Calculated properties

Q: What does DFT-r2SCAN give for K₂OsNCl₅ (Pnma)?
A: The modulus of rigidity (G) is 8.4 GPa, the Young's modulus E is 21.3 GPa, the Poisson's ratio (μ) is 0.27, the mass density is 3.40 g/cm^3, the bulk modulus under hydrostatic loading is 14.8 GPa and the AU is 0.37.

Q: What does r²SCAN+rVV10 give for La3AlVSe7 (P63)?
A: The electron effective mass is 4.20 m_e.

Q: What does DFT-HSE06 give for Ru₂Ni₂Cu(110) (I4/mmm) (7.4 Å thin film)?
A: The calculated electronic band gap is 0.00 eV.

Task: estimate the DFT-r2SCAN result for PdSbF₆ (Fm3̄m).
Answer: Pd local moment 1.04 μB and Sb local moment -0.04 μB

Task: estimate the r²SCAN with independent particles and HSE06's gap, where absorption reaches 1 per μm result for Sr₂CuO₂Cl₂ (I4/mmm) (at the r2SCAN geometry) (remark: by direct transitions alone, 0.82 eV above the indirect gap).
Answer: calculated Eg (optical) 3.54 eV
In the lab, it shows an optical gap of 2.0 eV (roughly, at the peak of the charge-transfer exciton, at an unstated temperature, from the optical absorption spectrum).

Q: What does r²SCAN+rVV10 give for KNa2YCl6 (R3)?
A: The energy above hull (E_hull) is 27 meV per atom, the cohesion energy is 3.94 eV/atom and the mass density is 2.34 g/cm^3.

Q: What does DFT-r2SCAN give for Fe₃Ni₃B₂(101̄) (P2₁)?
A: The work function is 4.74 eV.

Q: What does DFT-r2SCAN give for Y₃RuGa₃Sn₂ (P6̄2m)?
A: The plasma frequency is 1.86 eV, the root-mean-square Fermi velocity is 3.11 ×10⁵ m/s, the resistivity–mean free path product (ρλ) is 52.3 ×10⁻¹⁶ Ω m², the lowest plasma frequency ωp is 1.52 eV, the max. plasma freq. is 2.02 eV and the ρλ product along the best axis is 45.1 ×10⁻¹⁶ Ω m².

Q: What does RPBE give for rock salt NbC?
A: The elastic modulus C33 is 634 GPa, the elastic modulus C44 is 167 GPa and the elastic modulus C66 is 167 GPa.
Experimentally, it has a C44 of 150 GPa (rock salt, single crystal).

Task: estimate the BLYP result for diaspore (AlO(OH)) (Pnma).
Answer: calculated electronic band gap 5.37 eV

Task: estimate the r²SCAN+rVV10 and r²SCAN result for In₅P₃S₃ (Pmm2).
Answer: Fröhlich α (electrons) 0.490, electron polaron binding energy Ep 13 meV, conduction-band polaron mass 0.16 m_e and average LO phonon energy 25 meV

Q: What does DFT-r2SCAN give for K3ScIn2O6 (C2/m)?
A: The electric field gradient Vzz at Sc is 2.67 ×10²¹ V/m², the quadrupole asymmetry parameter for scandium is 0.01, the Sc quadrupolar coupling constant CQ (absolute value) is 14.2 MHz, the highest-frequency Sc NQR line is 3.04 MHz, the electric field gradient Vzz at In is 5.82 ×10²¹ V/m² and the quadrupole asymmetry parameter for indium is 0.01.

Q: What does r²SCAN+rVV10 give for a F4̄3m ScNiSb(110)/Imma Zn₂SnO₄(010) [spinel (110)] junction?
A: The work of separation (WoS) is 2.75 J/m², the minimum atom–atom distance between film and substrate is 1.99 Å and the dipole potential step across the interface is -0.01 eV.

Q: What does RPA@r²SCAN give for LiAu₂Al (Fm3̄m) (remark: doubtful: it includes the strain energy of another functional's geometry)?
A: The ΔEf is -0.50 eV/atom.

Q: What does DFT-r2SCAN give for Pt₉InSb₂ (P4/mmm)?
A: The Pt 5d PDOS per atom integrated over occupied states is 9.1, the EF-referenced center of mass of the occupied Pt 5d partial DOS is -3.66 eV, the In 5s PDOS per atom integrated over occupied states is 1.2, the EF-referenced center of mass of the occupied In 5s partial DOS is -6.95 eV, the In 5p PDOS per atom integrated over occupied states is 2.0 and the EF-referenced center of mass of the occupied In 5p partial DOS is -5.20 eV.

Q: What does DFT-r2SCAN give for BaGdB₁₂ (P4/mmm)?
A: The total magnetic moment per atom is 0.00 μ_B/atom.